We ran HSE06 hybrid DFT on a sulfur dopant on a nitrogen site next to a fluorine dopant on a nitrogen site (S_{N}–F_{N}) in wurtzite GaN [P6_3mc] and found that its metastable transition level ε(3+/2+) measured from the VBM is 2.10 eV, its metastable transition level ε(3+/2+) measured down from the CBM is 1.10 eV, its metastable transition level ε(2+/+) measured from the VBM is 1.55 eV and its metastable transition level ε(2+/+) measured down from the CBM is 1.64 eV. When amorphous Co79Hf15Mo6 is calculated with r2SCAN meta-GGA (remark: a learned potential made the glass; this method failed its lab check), the vibrational contribution to the thermal conductivity at room temperature is 0.65 W/m·K. We ran r2SCAN meta-GGA on PoTi [P6_3/mmc] and found that its maximum ρλ over the transport axes is 53.3 ×10⁻¹⁶ Ω m². When the cubic BaMoO3 (110)/trigonal Cs2PtC2 (10-10) interface is calculated with r²SCAN+rVV10, the minimum interfacial distance is 2.92 angstrom and the potential step due to the interface dipole is 1.84 eV. We ran PBEsol + SOC on CaMg2Au4 intermetallic [I4/mmm] and found that its phonon cutoff energy is 48 meV. When Cs3Pb2CuCl9 (cesium lead copper chloride) [C2/m] is calculated with r²SCAN+U+rVV10, the per-atom electron population of the occupied Cs(5p) states is 6.0, the cesium 5p band centre (filled states only, valence band top at zero) is -7.23 eV, the per-atom electron population of the occupied Pb(6s) states is 1.9, the lead 6s band centre (filled states only, valence band top at zero) is -6.33 eV, the per-atom electron population of the occupied Pb(6p) states is 1.3 and the per-atom electron population of the occupied Cu(3d) states is 9.4. We ran r2SCAN meta-GGA on Ca4AuGa intermetallic [C2/c] and found that its optical reflectivity R at 450 nm is 61 %, its optical reflectivity R at 550 nm is 66 %, its optical reflectivity R at 633 nm is 66 % and its optical reflectivity R at 650 nm is 65 %. We ran SevenNet-0+D3(BJ) (machine-learned potential) on BiSBr [P3m1] (remark: without LO-TO splitting) and found that its top zone-centre optical mode is 246 cm-1. In experiments on BiSBr (Pnma), the highest zone-centre phonon is 287 cm⁻¹ (at room temperature, by Raman spectroscopy, on crystals).